First-principles data

r2SCAN meta-GGA gives Ta2GaC MAX phase (space group P63/mmc) a formation energy per atom of -0.58 eV atom⁻¹.

r²SCAN+rVV10 gives Hg2SO4 (space group Cmme) a density of 7.20 g/cc and an E_coh of 3.35 eV atom⁻¹.

r2SCAN meta-GGA predicts that alpha-Al2O3 (space group R-3c) has a largest principal effective mass of holes of 4.70 m_0, an energy separation between the highest and second-highest valence bands at the VBM k-point of 0.05 eV, a smallest splitting between the lowest and next conduction bands near the conduction band minimum of 2.91 eV and a smallest energy separation to the next band among states near the valence band maximum of 0.00 eV.

DFT (PBE) gives fluorite-type CuAl2 (space group Fm-3m) a DOS within ~0.2 eV of EF of 0.281 states/eV per atom, a mean Fermi velocity ⟨vF⟩ of 11.45 10⁵ m/s, a modulus of rigidity (Hill average) of 54.07 GPa, a polycrystalline Young's modulus (Hill) of 136.7 GPa, a single-crystal elastic constant C11 of 155.6 GPa and a single-crystal elastic constant C12 of 66.96 GPa. As measured, CuAl2 (I4/mcm) has a shear modulus of 41.4 GPa (4.2 K, ultrasonic pulse-echo) and a Young's modulus of 110 GPa.

HSE06 hybrid DFT gives cotunnite-type ZrO2 (space group Pnma) a calculated minimum vertical gap between the valence and conduction bands of 4.41 eV. Experimentally, ZrO2 (monoclinic, P21/c) has a smallest direct gap of 5.3 eV (electron energy loss spectroscopy).

DFT (PBEsol) predicts that CuAu (space group #123) (on the lattice of NiCu) has an ab-plane ρ × λ of 8.567 10⁻¹⁶ Ω m² and a ρ0λ along c of 6.680 10⁻¹⁶ Ω m².

rev-vdW-DF2 predicts that Ru₃Mo (space group #187) (+1.5% uniaxial strain along [11-20]) has a DOS within ~0.2 eV of EF of 0.962 states/eV per atom and a mean Fermi velocity ⟨vF⟩ of 4.718 10⁵ m/s.

DFT (PBEsol) gives Zn₂MgSe₃ (space group #119) an electron band mass of 0.12 m_0.